DFT results

Sc2I2Br (C2/m) by r²SCAN+rVV10 -> ⟨q_Bader⟩(Sc) 1.05 e, ⟨q_Bader⟩(I) -0.67 e, ⟨q_Bader⟩(Br) -0.75 e
GaNH3F3 (Aem2), holes in the valence band by HSE06 with spin–orbit coupling (remark: The holes are so heavy that they may hop rather than move in bands, which the calculation assumes) -> thermopower S with 1e+18 carriers/cm³ at 600 K 871 μV/K, thermopower S with 1e+19 carriers/cm³ at 600 K 672 μV/K, thermopower S with 1e+20 carriers/cm³ at 600 K 474 μV/K, thermopower S with 1e+21 carriers/cm³ at 600 K 275 μV/K
BiLaOTe2 (P4/nmm) by r²SCAN+rVV10 -> K_0 54 GPa
YMn10Fe2 (C2221) by r²SCAN -> magnetic moment per atom 0.00 Bohr magnetons per atom
Zn4RbAs3 (P4/mmm) by r²SCAN -> zz component of the Rb electric-field-gradient tensor in its principal axis system -1.19 ×10²¹ V/m², electric field gradient asymmetry η at the rubidium nucleus 0.00, Rb NQCC (absolute value) 3.84 MHz, highest-frequency Rb NQR line 1.92 MHz, zz component of the Zn electric-field-gradient tensor in its principal axis system -4.95 ×10²¹ V/m², electric field gradient asymmetry η at the zinc nucleus 0.60
TlRuS2O8 (C2/m) by r²SCAN -> separation of the two highest valence bands in the VBM spin channel 0.26 eV
In6Cu6Sm (Immm), (011) facet by r²SCAN -> work function 4.25 eV
Mo2NbSe4S2 (R3m) by HSE -> theoretical E_gap 0.00 eV
AgLiKPS4 (I-4) by r²SCAN shifted to the HSE06 gap -> photon energy at which the direct absorption coefficient reaches 1 μm⁻¹ 3.83 eV, theoretical optical absorption onset relative to E_g 0.85 eV, photon energy at which the direct absorption coefficient reaches 10 μm⁻¹ 4.47 eV, direct absorption coefficient at 589 nm 0.00 per μm, ideal solar cell efficiency η (thickness L = 0.5 μm, direct absorption) 0.5 %
PtB2 (Pmmn) by GGA-PBEsol -> enthalpy of formation 0.15 eV/atom
CdCa2O3 (Immm) by r²SCAN -> enthalpy of formation -2.58 eV/atom
C4H10N8O6 (P-1) by r²SCAN+rVV10 shifted to the HSE06 gap -> photon energy at which the direct absorption coefficient reaches 1 μm⁻¹ 2.91 eV, theoretical optical absorption onset relative to E_g 0.00 eV, photon energy at which the direct absorption coefficient reaches 10 μm⁻¹ 3.02 eV, direct absorption coefficient at 589 nm 0.00 per μm, ideal solar cell efficiency η (thickness L = 0.5 μm, direct absorption) 4.7 %
AmBaCl6 (R-3) by r²SCAN+rVV10 -> magnetic moment per atom 0.62 Bohr magnetons per atom
ScCuSrSe3 (P2_1/m), Zr on the Sc site by r²SCAN with HSE06 band edges -> zero-phonon line for hole capture in charge state 0 1.10 eV, reorganisation energy λ for hole capture by a centre of charge 0 0.27 eV, avg. phonon energy (h⁺ capture at q = 0) 25 meV, lower bound to the Huang-Rhys S factor for hole capture at a centre in charge state 0 10.9, classical activation barrier to radiationless hole capture at a centre of charge 0 0.64 eV, PL peak position for radiative hole capture by the 0 charge state 0.83 eV
K2NiI4 (P-1) by r²SCAN+U+rVV10 -> cell volume per atom 39.1 Å³/atom
IrSrAs2 (Cmcm) by r²SCAN -> cell volume per atom 21.4 Å³/atom
Ga2Pd3Hf (P-3m1) by r²SCAN -> cell volume per atom 15.7 Å³/atom
InZr4SiN2 (P-6m2) by r²SCAN -> cell volume per atom 16.5 Å³/atom
Y13La3O24 (P1) by r²SCAN -> ion-clamped dielectric constant 3.82, ε_0 − ε_∞ 9.93, refractive index n 1.95, linear birefringence 0.002, optical reflectivity at photon energies below E_g 0.104, electronic polarizability 71.9 Å³ per formula unit
BaSr7Mn2Ti6O24 (Amm2) by r²SCAN -> mean Mn spin moment together with the spin it induces in its surroundings 2.96 Bohr magnetons
Al3Cu3Zr2Hf (Amm2) by r²SCAN -> real permittivity ε′ at 633 nm 3.4, ε_2 at 633 nm 22
MoGd2O6 (I-42m), under an applied pressure of 4 GPa by HSE -> theoretical E_gap 4.67 eV [observed: MoGd2O6 (C2/c) at ambient pressure: band gap 3.28 eV (powder, absorption edge from reflection spectrum)]
AlAg (P4/nmm), (100) facet, 4.3 Å thick film by HSE (remark: doubtful) -> work function 4.25 eV
HgLi3 (Fm-3m) by r²SCAN -> G 8.6 GPa, tensile modulus 23.3 GPa, negative ratio of transverse to axial strain 0.36, volumetric mass density 5.35 g/cc, bulk modulus 27.1 GPa, A^U 12